Simulation summary

formula & symmetry & functional & E$_{form}$ [eV atom⁻¹] & lab value \\
\hline
Gd2 O7 Ti2 & C2/m & r2SCAN meta-GGA & -3.55 & Gd2 O7 Ti2 (Fd-3m): formation enthalpy -3823 kJ/mol (high-temperature oxide melt solution calorimetry) \\
Ac1 Lu1 Te3 & Cmcm & HSE06 hybrid DFT & -1.75 & - \\
SrAg2S2 & I41/amd & r2SCAN meta-GGA & -1.06 & - \\
Ac1 Na2 Nd1 Te4 & P2/m & r2SCAN+rVV10 & -1.61 & - \\